Computed values

When SrGa3Ge (space group I4mm) is calculated with r2SCAN, the interband ε2 (0.5 eV) is 48, the interband ε2 (0.75 eV) is 38, the interband ε2 (1 eV) is 29, the interband ε2 (1.25 eV) is 25, the interband ε2 (1.5 eV) is 24 and the interband ε2 (2 eV) is 23.
When Ti4Cr2In5 intermetallic (space group P2/m, No. 10) is calculated with r2SCAN, the resistivity times mean free path along worst axis is 82.2 ×10⁻¹⁶ Ω m².
We ran r2SCAN+rVV10 on ZnIn5Se8 (space group F-43m) and found that its plasma frequency is 2.87 eV, its rms Fermi velocity is 6.30 ×10⁵ m/s and its resistivity times mean free path is 38.3 ×10⁻¹⁶ Ω m².
When a native vanadium interstitial in Bi4V2O11 (bismuth vanadium oxide) (space group P-1, No. 2) is calculated with DD-RSH-CAM, the transition level above valence band (+5/+4) is 1.81 eV, the transition level below conduction band (+5/+4) is 2.23 eV, the transition level above valence band (+4/+1) is 1.99 eV and the transition level below conduction band (+4/+1) is 2.06 eV.
We ran r2SCAN+rVV10 on Ag2BiGeTe4 (space group I-42m) and found that its states at the Fermi level per eV per atom of its element (Te 5p) is 0.19.
We ran r2SCAN on a random alloy of Zn0.875Pt0.125O (space group P63mc) (remark: The cell didn't keep the structure that is given, since its atoms moved up to 1.1 Å from their sites, so its values are those of a distorted form) and found that its volume is 12.0 Å³ per atom.
We ran BEEF-vdW on a neutral platinum vacancy (4-fold site) in Sr2RhPt3Si4 (strontium rhodium platinum silicide) (space group P-4m2, No. 115) (30-atom simulation cell) and found that its density of states within about 0.4 eV of the Fermi level is 0.490 states/eV per atom.
We ran PBEsol on TiRu4NiAl2 intermetallic (space group R-3m, No. 166) and found that its density of states within about 0.2 eV of the Fermi level is 0.655 states/eV per atom.
We ran r2SCAN on EuAl intermetallic (space group Pmmn, No. 59) and found that its plasma frequency is 1.65 eV, its rms Fermi velocity is 1.95 ×10⁵ m/s, its resistivity times mean free path is 40.1 ×10⁻¹⁶ Ω m², its lowest plasma frequency is 1.47 eV, its highest plasma frequency is 1.93 eV and its resistivity times mean free path along best axis is 26.6 ×10⁻¹⁶ Ω m².
We ran r2SCAN+rVV10 on Ag3HfTe4 (silver hafnium telluride) (space group P-43m, No. 215) and found that its interband ε2 (3 eV) is 7.9 and its interband ε2 (5 eV) is 4.5.
When TbIrGe2 (space group Immm) is calculated with r2SCAN, the volume is 19.0 Å³ per atom. Measurements on TbIrGe2 (Immm) find a volume of 18.68 Å³/atom (diffraction).
We ran r2SCAN on Mg4RhPtSi2 (magnesium rhodium platinum silicide) (space group P-6m2, No. 187) and found that its interband ε2 (3 eV) is 11 and its interband ε2 (5 eV) is 7.8.
We ran r2SCAN on PbAl3(BO3)4 (space group R32, No. 155) and found that its resistivity times mean free path along worst axis is 86.7 ×10⁻¹⁶ Ω m² and its spin polarisation of current is -35 %.
When Bi 4f7/2 core electrons in Ba2BiCoO6 (barium bismuth cobalt oxide) (space group I4/mmm, No. 139) is calculated with r2SCAN+U, the binding energy from the valence band top is 156.87 eV.
When RuNiCu4 (space group P4/mmm) is calculated with PBEsol, the volume is 11.5 Å³ per atom.
When mobile holes (h⁺) in Ag2GaBS4 (space group I-4, No. 82) is calculated with HSE06 + SOC, the highest power factor over relaxation time (300 K) is 21 ×10¹⁰ W/(m K² s), the highest power factor over relaxation time (600 K) is 51 ×10¹⁰ W/(m K² s) and the highest power factor over relaxation time (900 K) is 64 ×10¹⁰ W/(m K² s).
We ran r2SCAN on Ni3RhAl4 (space group P4/mmm) and found that its interband ε2 (3 eV) is 11 and its interband ε2 (5 eV) is 8.1.
We ran r2SCAN on Y2ScAuN (yttrium scandium gold nitride) (space group P4/mmm, No. 123) and found that its permittivity at 633 nm (ε1) is 7.5 and its permittivity at 633 nm (ε2) is 13.
When Al5P3S3 (space group Pmm2, No. 25) is calculated with r2SCAN, the energy above hull is 11 meV/atom, the cohesive energy is 4.32 eV/atom and the density is 2.29 g/cm³.
We ran r2SCAN on ZrCu2Ga intermetallic (space group Fm-3m, No. 225) (-0.75% uniaxial deformation along [111]) and found that its lowest optical phonon at the zone centre (negative if imaginary) is 137.4 cm⁻¹.
We ran r2SCAN on a (20-1)-oriented surface of Fe5Sn intermetallic (space group C2/m, No. 12) and found that its surface energy is 1.89 J/m².
When Re2B3 (rhenium boride) (space group P63/mmc, No. 194) is calculated with PBEsol, the density is 14.04 g/cm³, the energy above competing phases is 15 meV/atom and the states at Fermi level is 0.31 per eV per atom.
When Y2GaP (yttrium gallium phosphide) (space group Cmcm, No. 63) is calculated with r2SCAN, the plasma frequency is 2.93 eV, the rms Fermi velocity is 4.28 ×10⁵ m/s, the resistivity times mean free path is 26.9 ×10⁻¹⁶ Ω m², the lowest plasma frequency is 1.12 eV, the highest plasma frequency is 3.58 eV and the resistivity times mean free path along best axis is 18.4 ×10⁻¹⁶ Ω m².
When SrCa2P2 (space group P-3m1) is calculated with PBEsol, the elastic Debye temperature is 322.0 K.